Compound & Symmetry & System & Theory & Remark & Result & experiment \\
\hline
Ta$_2$PdSe$_2$S$_4$ & C2/m & - & r²SCAN+rVV10 & - & nearest neighbours (Pd–S) 2.34 Å; nearest neighbours (Ta–S) 2.47 Å; nearest neighbours (Ta–Se) 2.63 Å & - \\
CaPtPd$_2$ & P4/mmm & - & MS-PBEl & - & formation energy -0.4 eV/atom & - \\
Ga$_3$Am(BO$_3$)$_4$ & C2 & - & DFT-HSE06 & - & theoretical band gap 3.5 eV & - \\
Hf2CuSi2 & C2/m & - & DFT-r2SCAN & - & interband ε2 (3 eV) 15; interband ε2 (5 eV) 11 & - \\
MgAl$_2$GeN$_4$ & Pm & - & DFT-HSE06 & - & theoretical band gap 3.7 eV & - \\
MnAl6 & Cmcm & (110) surface, ending in Al over 2 Al & DFT-r2SCAN & - & moment within spheres of topmost atoms (Mn) 2.30 μB & - \\
K$_2$ThSeS$_2$ & C2/m & substitutional N on the S site ($\mathrm{N_{S}}$) & DFT-HSE06 & - & transition level above valence band (+2/+1) 0.67 eV; transition level below conduction band (+2/+1) 2.99 eV; transition level above valence band (+1/-1) 1.38 eV; transition level below conduction band (+1/-1) 2.28 eV & - \\
Au$_2$GaSb & R3m & - & DFT-r2SCAN & - & density of states within about 0.2 eV of the Fermi level 0.341 states/eV per atom; mean Fermi velocity 10.49 10⁵ m/s; Drude plasma energy (mean over directions) 7.142 eV; Drude plasma energy (in the basal plane) 7.325 eV; Drude plasma energy (along c) 6.761 eV; resistivity times mean free path, ρλ (mean over directions) 10.91 10⁻¹⁶ Ω m² & - \\
Sr$_2$ZrO$_2$Se$_2$ & I4/mmm & - & DFT (LDA) & - & static dielectric constant 30 & - \\
Sr2CuO2Br2 & I4/mmm & - & r²SCAN+D4 & - & theoretical band gap 0.6 eV & - \\
Er$_2$Mo$_3$O$_{10}$(SeO$_3$)$_2$·H$_2$O & P2$_1$/m & - & DFT-HSE06 & 4f levels left out & theoretical band gap 2.5 eV & - \\
Mg$_6$AgZn$_5$ & Cmmm & - & DFT-r2SCAN & - & mean Bader basin volume (Mg) 6.4 Å³; mean Bader basin volume (Ag) 31.0 Å³; mean Bader basin volume (Zn) 28.1 Å³ & - \\
C$_{10}$H$_{12}$MoO$_2$S$_4$ & P$\bar{1}$ & - & r²SCAN+rVV10 & - & field gradient Vzz (Mo) -15.7 ×10²¹ V/m²; field gradient's asymmetry (Mo) 0.36; quadrupole coupling size (Mo) 8.34 MHz; highest NQR line (Mo) 2.44 MHz & - \\
Ca$_2$Ag$_3$F$_8$ & C2/m & - & DFT-r2SCAN & - & net magnetic moment 0.1 μB/atom & - \\
Ag$_2$U$_3$Se$_8$ & P$\bar{1}$ & - & r²SCAN+rVV10 & - & volume 28 Å³/atom & - \\
Sr$_2$SeS & P4/mmm & n-type carriers & r²SCAN + spin-orbit coupling & - & Seebeck coefficient at 600 K (doping 1e+18 per cm³) -584 μV/K; Seebeck coefficient at 600 K (doping 1e+19 per cm³) -386 μV/K; Seebeck coefficient at 600 K (doping 1e+20 per cm³) -197 μV/K; Seebeck coefficient at 600 K (doping 1e+21 per cm³) -60 μV/K & - \\
YMnPt$_6$ & P4/mmm & - & DFT-r2SCAN & - & volume 16 Å³/atom & - \\
galena (lead monosulfide) & Fm$\bar{3}$m & - & r²SCAN+rVV10 & without LO-TO splitting & highest zone-center phonon frequency 61 cm-1 & highest zone-centre phonon 65.04 cm⁻¹ (300 K, zone-centre TO phonon) \\
C$_{17}$H$_{11}$Cl$_2$N$_3$O & P$\bar{1}$ & - & r²SCAN+rVV10 & - & hole mass (at 32° from a) 2.4 m_e; hole mass (at 19° from [111]) 5.8 m_e; hole mass (at 20° from the normal to the ac plane) 8.3 m_e & - \\
FeMnO$_3$ & R$\bar{3}$ & - & DFT-r2SCAN & - & density of states within about 0.2 eV of the Fermi level 0.345 states/eV per atom; spin polarisation near the Fermi level -100 %; largest spin moment on one atom 3.757 μB & - \\
Na$_2$Tl$_2$MnO$_6$ & C2/m & - & DFT-r2SCAN & - & energy above hull 76 meV/atom; cohesive energy 3.80 eV/atom; density 6.77 g/cm³; formation energy with spin-orbit coupling -1.364 eV/atom & - \\
Zr$_3$Ni$_8$Al & R3m & - & DFT-r2SCAN & - & mean Bader basin volume (Zr) 13.5 Å³; mean Bader basin volume (Ni) 13.4 Å³; mean Bader basin volume (Al) 11.5 Å³ & - \\
Ag$_2$CdSiTe$_4$ & I$\bar{4}$2m & - & DFT-HSE06 & - & mean electron effective mass 0.11 m_e & - \\
LiUCl$_5$ & C2/c & - & r²SCAN+U & - & effective density of valence states at 300 K 3.2e+20 per cm³; distance to the next valence band of its spin 0.01 eV; distance to the valence top of the other spin 1.30 eV & - \\